Q: What does DFT-PBE give for Cu2Li5Ge2 (space group P-3m1, trigonal) (wavelength: 633, thickness: 10)?
A: The b* value is 27, the chroma is 29, the flat-surface solar absorptance is 43 %, the daylight transmittance at a film thickness of 10 nm is 54 %, the spectral width of the hyperbolic region is 0.24 eV and the reflectance difference between polarizations at 633 nm is 4 points.

Experimentally, Ca2N (R-3m) at ambient pressure has a volume of 24.02 Å³/atom (298 K, diffraction).
Q: What does DFT (LDA) give for Ca2N (space group R-3m, rhombohedral) (at 3 gigapascals)?
A: The average volume per atom is 20.7 Å³/atom.

Q: What does DFT (r2SCAN) give for SnLi2Rb2O4 (space group P-1, triclinic)?
A: The volumetric mass density is 4.16 g cm⁻³, the ΔE vs. competing phases is 27 meV atom⁻¹ and the crystal binding energy relative to isolated atoms is 3.96 eV/atom.

Q: What does DFT (r2SCAN) give for Li2Mg2In (space group R-3m)?
A: The volumetric mass density is 3.01 g cm⁻³ and the DOS at the Fermi level is 0.232 per eV per atom.